r2SCAN predicts that sodium platinum arsenide (NaPtAs) (P63/mcm, No. 193) has a formation energy of -0.6 eV/atom.

r2SCAN gives galena (PbS) (Fm-3m, No. 225) a formation energy of -0.7 eV/atom. Experimentally, it has a formation enthalpy of -100 kJ/mol (298 K).

r²SCAN+rVV10 predicts that scandium molybdenum oxide (Sc2MoO6) (R3, No. 146) has a formation energy of -3.1 eV/atom.

r2SCAN gives yttrium nickel silicide (Y6NiSi2) (P-62m, No. 189) a formation energy of -0.5 eV/atom.

r2SCAN predicts that TlMnBr4 (R-3) has a formation energy of -0.9 eV/atom.

r2SCAN predicts that AlCsTeSe (Immm, No. 71) has a formation energy of -1.2 eV/atom.

PBE gives Ag2CuAl intermetallic (I-4m2, No. 119) a formation energy of -0.1 eV/atom.

r2SCAN gives thorium platinum germanide (Th2PtGe2) (P63/mmc, No. 194) a formation energy of -1.0 eV/atom.

HSE06+D3 gives SrMgS4 (I422) a formation energy of -1.2 eV/atom.

r2SCAN predicts that rhodium antimonide (RhSb3) (Im-3, No. 204) has a formation energy of -0.4 eV/atom. Experimentally, it has a formation enthalpy of -135.2 kJ/mol (powder, high-temperature direct synthesis calorimetry).

r²SCAN+U gives silver manganese bromide (AgMnBr4) (Fdd2, No. 43) a formation energy of -0.8 eV/atom.

LAK gives ordered Si0.25Ge0.75 (P3m1, No. 156) (remark: doubtful: it includes the strain energy of another functional's geometry) a formation energy of 0.1 eV/atom.